| Compound | Symmetry | System | Method | Remark | Highest-frequency Γ mode without LO–TO splitting [cm⁻¹] | experiment |
|---|---|---|---|---|---|---|
| GaMoSbO$_6$ | P4$_2$nm, tetragonal | - | r²SCAN | without LO-TO splitting | 757 | - |
| Ge$_3$Si$_{11}$ | R3m, rhombohedral | +1.6% uniaxial strain along [1-100] | r²SCAN | without LO-TO splitting | 501 | - |
| BaGaNbO$_5$ | C2/c, monoclinic | - | r²SCAN | has imaginary modes; without LO-TO splitting | 869 | - |
| tetragonal Bi2Cd2NaK | #99 | - | PET-MAD-S 1.6 (machine-learned potential) | without LO-TO splitting | 132 | - |
| CB$_4$Cl$_6$O | R3m, rhombohedral | at 3 GPa | PET-OMat-S+D3(BJ) (machine-learned potential) | without LO-TO splitting | 2156 | - |
| Sc$_4$PtAu$_2$Ga | R$\bar{3}$m, rhombohedral | - | PET-OMat-S (machine-learned potential) | without LO-TO splitting | 221 | - |
| La$_4$MgSi$_3$O$_{13}$ | P6$_3$, hexagonal | - | r²SCAN | without LO-TO splitting | 1025 | - |
| delafossite AgInO2 | R-3m | +2% uniaxial strain along [11-20] | PBEsol | without LO-TO splitting | 599 | unstrained AgInO2 (3-layer polytype, R-3m): highest zone-centre phonon = 614 cm⁻¹ (powder, Raman) |
| rhombohedral Sn4SSeTe2 | #160 | - | r²SCAN | without LO-TO splitting | 194 | - |
| CuAl$_3$As$_2$Te$_2$ | P$\bar{4}$m2, tetragonal | - | SevenNet-l3i5 (machine-learned potential) | without LO-TO splitting | 351 | - |
| half-Heusler YNiBi | F$\bar{4}$3m, cubic | at 8 GPa | PBEsol | without LO-TO splitting | 213 | - |
| AlSnTe$_3$ | P$\bar{3}$1m, trigonal | - | optPBE-vdW | without LO-TO splitting | 258 | - |
| CdPtSn$_2$O$_6$ | Cmmm, orthorhombic | +1.5% uniaxial strain along [001], other dimensions held | PBEsol | without LO-TO splitting | 692 | - |
| Cd$_2$Hg$_3$Zn$_3$Se$_8$ | P3m1, trigonal | - | Stillinger-Weber (force field) | without LO-TO splitting | 315 | - |
| Ni$_2$SiO$_4$ spinel | - | +0.8% biaxial strain in the (110) plane | PBEsol | without LO-TO splitting | 789 | unstrained Ni2SiO4 (spinel, Fd-3m): highest zone-centre phonon = 849 cm⁻¹ (Raman) |
| LaAuS$_2$ | Pmma, orthorhombic | - | N12 | without LO-TO splitting | 342 | - |
| HfFe$_2$Si$_2$ | Pbcm, orthorhombic | - | r²SCAN | without LO-TO splitting | 498 | - |
| Mo$_2$Sn$_3$Si | Fmm2, orthorhombic | - | r²SCAN | without LO-TO splitting | 248 | - |
| Ge2Si3C3 | P3m1 | +1.5% shear strain between [11-20] and [1-100] | PBEsol | without LO-TO splitting | 800 | - |
| Ta5Al6 | Cmmm | - | PET-MAD-S 1.6 (machine-learned potential) | without LO-TO splitting | 432 | - |
| SnAs2O6F2 | P-3m1 | - | SevenNet-0+D3(BJ) (machine-learned potential) | without LO-TO splitting | 972 | - |
| SrO$_2$ | C2/c, monoclinic | - | r²SCAN | without LO-TO splitting | 887 | SrO2 (I4/mmm): highest zone-centre phonon = 865 cm⁻¹ (powder, Raman) |
| Ba4FeCuO6 | C2/m | - | r²SCAN | without LO-TO splitting | 607 | - |
| Cs$_2$WOCl$_5$ | I4mm, tetragonal | - | PBEsol | without LO-TO splitting | 949 | - |